* ZnPt2Sc(100) (I-4m2), slab thickness = 7.6 Å: SCAN+rVV10 density of states within about 0.2 eV of the Fermi energy 0.501 states/eV per atom
* Zn2RuLa3 (P4/mmm), ε_biax = -2.4% in the (001) plane, all other strains zero: LAK density of states within about 0.2 eV of the Fermi energy 0.907 states/eV per atom
* IrPt3 (Pmmm): HSE06 density of states within about 0.2 eV of the Fermi energy 0.932 states/eV per atom, average Fermi velocity 3.748 10⁵ m/s
* AlSc2 (P6_3/mmc): PBEsol density of states within about 0.2 eV of the Fermi energy 1.308 states/eV per atom
* Zn2LaMg2(100) (I4/mmm), slab thickness = 8.6 Å: r2SCAN+SOC density of states within about 0.2 eV of the Fermi energy 0.746 states/eV per atom
* PtNiCo2W2Ti2 (Cmmm): vdW-DF-cx density of states within about 0.2 eV of the Fermi energy 0.956 states/eV per atom
* Y5InTe4 (I4/m), (001) surface, 9.1 Å film: HSE06 density of states within about 0.2 eV of the Fermi energy 0.319 states/eV per atom
* Sc2InS (R-3m), +3% uniaxial strain along [1-100]: WC density of states within about 0.2 eV of the Fermi energy 0.523 states/eV per atom, average Fermi velocity 3.754 10⁵ m/s
* Zr4C2TeSe (P-6m2): LDA (VWN) density of states within about 0.2 eV of the Fermi energy 0.228 states/eV per atom
* InZnLaSr (F-43m), using the CaLaZnIn cell parameters: r2SCAN+SOC density of states within about 0.2 eV of the Fermi energy 0.582 states/eV per atom, average Fermi velocity 3.450 10⁵ m/s
* MnNiAl (P4/nmm): r2SCAN density of states within about 0.2 eV of the Fermi energy 0.804 states/eV per atom, G_VRH 107.4 GPa, Hill-averaged Young's modulus 274.3 GPa, elastic stiffness coefficient c11 312.3 GPa, elastic stiffness coefficient c12 135.8 GPa, elastic stiffness coefficient c13 171.3 GPa
* Zr2HfO (C2), under 3 GPa pressure: optB88-vdW density of states within about 0.2 eV of the Fermi energy 0.660 states/eV per atom
* ordered PbSi0.5Ge1.5 (Cm): HSE06 density of states within about 0.2 eV of the Fermi energy 0.038 states/eV per atom, G_VRH 34.45 GPa, Hill-averaged Young's modulus 84.75 GPa, Voigt-Reuss-Hill Poisson ratio ν_VRH 0.230, vL (polycrystal) 3.858 km s⁻¹, polycrystalline transverse sound velocity 2.284 km s⁻¹
* Pt6TiY (P4/mmm), [110]–[001] shear strain: +2.25%: HSE06 density of states within about 0.2 eV of the Fermi energy 0.336 states/eV per atom, ΔE vs. the undeformed cell 2.903 meV per atom, shear stress 2.597 GPa
* Ta2FeS6 (C2/m), sheet, 1 monolayer: rVV10 density of states within about 0.2 eV of the Fermi energy 0.318 states/eV per atom, spin polarization ratio near the Fermi energy -49.67 %, maximum local spin moment 2.134 μ_B
* manganese ditelluride (R-3m): TM density of states within about 0.2 eV of the Fermi energy 0.536 states/eV per atom, spin polarization ratio near the Fermi energy 28.31 %, maximum local spin moment 3.174 μ_B; vs experimental value: MnTe2 (cubic, Pa-3): ordered moment 5 μB (for Mn, 4.2 K)
* Mo2P3 (P-6m2): rev-vdW-DF2 density of states within about 0.2 eV of the Fermi energy 0.236 states/eV per atom
* NiMnCaP2 (I-4m2): r2SCAN (remark: doubtful: it relaxed to a cell whose proportions differ from the given one's by over 8%) density of states within about 0.2 eV of the Fermi energy 0.426 states/eV per atom, G_VRH 53.15 GPa, Hill-averaged Young's modulus 133.4 GPa, elastic stiffness coefficient c11 241.8 GPa, elastic stiffness coefficient c12 72.19 GPa, elastic stiffness coefficient c13 57.35 GPa
* USbSe (P4/nmm): r2SCAN density of states within about 0.2 eV of the Fermi energy 0.659 states/eV per atom, spin polarization ratio near the Fermi energy 75.04 %, maximum local spin moment 2.612 μ_B; vs experimental value: ordered moment 1.5 μB (ZrSiS type, for U)
* CrPbF6 (R-3m): r2SCAN+rVV10 density of states within about 0.2 eV of the Fermi energy 0.649 states/eV per atom, spin polarization ratio near the Fermi energy 100 %, maximum local spin moment 2.038 μ_B
* vanadium(IV) telluride (P6_3mc): PBEsol density of states within about 0.2 eV of the Fermi energy 0.902 states/eV per atom, spin polarization ratio near the Fermi energy 74.42 %, maximum local spin moment 1.749 μ_B
* In2MgSc3 (P4/mmm): r2SCAN density of states within about 0.2 eV of the Fermi energy 0.673 states/eV per atom, Drude plasma energy ħω_p averaged over directions 2.763 eV, unscreened plasma energy in the basal plane 3.075 eV, Drude plasma frequency for light polarized along c 1.998 eV, direction-averaged resistivity scaling figure of merit (ρ0λ) 22.32 10⁻¹⁶ Ω m², ab-plane ρ × λ 18.75 10⁻¹⁶ Ω m²
* alpha-elemental chromium, [001]–[110] shear strain: +6.75%: BLYP density of states within about 0.2 eV of the Fermi energy 0.758 states/eV per atom, average Fermi velocity 5.091 10⁵ m/s, ΔE vs. the undeformed cell 13.12 meV per atom, shear stress 5.852 GPa
* Li5Pd (P-62m): PBEsol density of states within about 0.2 eV of the Fermi energy 0.338 states/eV per atom
* Ge3Si4C3 (Cm), +1% (100) biaxial strain: PBEsol density of states within about 0.2 eV of the Fermi energy 0.108 states/eV per atom, ΔE vs. the undeformed cell 1.133 meV per atom, average in-plane stress (tensile positive) 1.401 GPa
* metallic silver: LAK density of states within about 0.2 eV of the Fermi energy 0.275 states/eV per atom, average Fermi velocity 14.41 10⁵ m/s
* Au3Si (Pm-3m): PBEsol density of states within about 0.2 eV of the Fermi energy 0.364 states/eV per atom, average Fermi velocity 7.906 10⁵ m/s, Drude plasma energy ħω_p averaged over directions 6.407 eV, direction-averaged resistivity scaling figure of merit (ρ0λ) 10.55 10⁻¹⁶ Ω m²
* GaTaHf (P4/nmm): HSE12s density of states within about 0.2 eV of the Fermi energy 0.572 states/eV per atom
* hcp Co (P63/mmc), +1% uniaxial strain along [1-100]: HSE06 (remark: doubtful: the cell isn't fully relaxed) density of states within about 0.2 eV of the Fermi energy 0.566 states/eV per atom, spin polarization ratio near the Fermi energy -63.44 %, maximum local spin moment 2.235 μ_B, ΔE vs. the undeformed cell -12.12 meV per atom, uniaxial normal stress (compression negative) 0.365 GPa; vs experimental value: unstrained Co (P63/mmc): ordered moment 1.71 μB (powder, for Co)
* WAg3 (Pm-3m): PBEsol density of states within about 0.2 eV of the Fermi energy 2.112 states/eV per atom, average Fermi velocity 1.742 10⁵ m/s
* Al4NP2Sb (Pm), using the Ga4NP2Sb cell parameters: r2SCAN density of states within about 0.2 eV of the Fermi energy 0.121 states/eV per atom
* Ti3S4Te2 (C2/m): HSE06+D3(BJ) density of states within about 0.2 eV of the Fermi energy 0.184 states/eV per atom